Calculated properties

r²SCAN+rVV10, harmonic run on scandium sulfide (Sc2S3) (Immm) finished: lowest optical phonon at Γ (negative if imaginary) by r2SCAN = 129 cm⁻¹, highest phonon at Γ without the LO shift by r2SCAN = 332 cm⁻¹, lowest phonon among the waves that double the cell (negative if imaginary) by r2SCAN = 57 cm⁻¹, most imaginary phonon (negative, or 0 if there is none) by r2SCAN = 0 cm⁻¹, top of the phonon spectrum by r2SCAN = 427 cm⁻¹, mean phonon frequency by r2SCAN = 230 cm⁻¹
r²SCAN, harmonic run on cesium lithium zirconium telluride (Cs2Li2ZrTe4) (C2/m) finished: lowest optical phonon at Γ (negative if imaginary) by r2SCAN = 44 cm⁻¹, highest phonon at Γ without the LO shift by r2SCAN = 354 cm⁻¹, lowest phonon among the waves that double the cell (negative if imaginary) by r2SCAN = 23 cm⁻¹, most imaginary phonon (negative, or 0 if there is none) by r2SCAN = 0 cm⁻¹, top of the phonon spectrum by r2SCAN = 366 cm⁻¹, mean phonon frequency by r2SCAN = 133 cm⁻¹
r²SCAN+rVV10, harmonic run on B2O3 (Cc) finished: lowest optical phonon at Γ (negative if imaginary) by r2SCAN = 47 cm⁻¹, highest phonon at Γ without the LO shift by r2SCAN = 1307 cm⁻¹, lowest phonon among the waves that double the cell (negative if imaginary) by r2SCAN = 31 cm⁻¹, most imaginary phonon (negative, or 0 if there is none) by r2SCAN = 0 cm⁻¹, top of the phonon spectrum by r2SCAN = 1619 cm⁻¹, mean phonon frequency by r2SCAN = 710 cm⁻¹
r²SCAN+rVV10, harmonic run on Cl4 O1 Pa1 Tl1 (C2/m) finished: lowest optical phonon at Γ (negative if imaginary) by r2SCAN = 21 cm⁻¹, highest phonon at Γ without the LO shift by r2SCAN = 438 cm⁻¹, lowest phonon among the waves that double the cell (negative if imaginary) by r2SCAN = 13 cm⁻¹, most imaginary phonon (negative, or 0 if there is none) by r2SCAN = 0 cm⁻¹, top of the phonon spectrum by r2SCAN = 683 cm⁻¹, mean phonon frequency by r2SCAN = 156 cm⁻¹
r²SCAN, harmonic run on potassium sodium barium antimonide (K2Na2BaSb2) (R-3m), element: Ba finished: lowest optical phonon at Γ (negative if imaginary) by r2SCAN = 61 cm⁻¹, highest phonon at Γ without the LO shift by r2SCAN = 178 cm⁻¹, lowest phonon among the waves that double the cell (negative if imaginary) by r2SCAN = 10 cm⁻¹, most imaginary phonon (negative, or 0 if there is none) by r2SCAN = 0 cm⁻¹, top of the phonon spectrum by r2SCAN = 190 cm⁻¹, mean phonon frequency by r2SCAN = 99 cm⁻¹
r²SCAN, harmonic run on SrBe3P3 (Pm-3n), element: Sr finished: lowest optical phonon at Γ (negative if imaginary) by r2SCAN = 60 cm⁻¹, highest phonon at Γ without the LO shift by r2SCAN = 617 cm⁻¹, lowest phonon among the waves that double the cell (negative if imaginary) by r2SCAN = 52 cm⁻¹, most imaginary phonon (negative, or 0 if there is none) by r2SCAN = -91 cm⁻¹, top of the phonon spectrum by r2SCAN = 617 cm⁻¹
r²SCAN, harmonic run on half-Heusler TiCoSb, element: Sb finished: lowest optical phonon at Γ (negative if imaginary) by r2SCAN = 237 cm⁻¹, highest phonon at Γ without the LO shift by r2SCAN = 261 cm⁻¹, lowest phonon among the waves that double the cell (negative if imaginary) by r2SCAN = 111 cm⁻¹, most imaginary phonon (negative, or 0 if there is none) by r2SCAN = 0 cm⁻¹, top of the phonon spectrum by r2SCAN = 329 cm⁻¹, mean phonon frequency by r2SCAN = 211 cm⁻¹; vs experiment: highest zone-centre phonon 264 cm⁻¹ (half-Heusler, 300 K, Raman spectroscopy)
r²SCAN, harmonic run on Na3 O6 Sb1 Zr1 (R-3c), element: Sb finished: lowest optical phonon at Γ (negative if imaginary) by r2SCAN = 56 cm⁻¹, highest phonon at Γ without the LO shift by r2SCAN = 669 cm⁻¹, lowest phonon among the waves that double the cell (negative if imaginary) by r2SCAN = -50 cm⁻¹, most imaginary phonon (negative, or 0 if there is none) by r2SCAN = -50 cm⁻¹, top of the phonon spectrum by r2SCAN = 674 cm⁻¹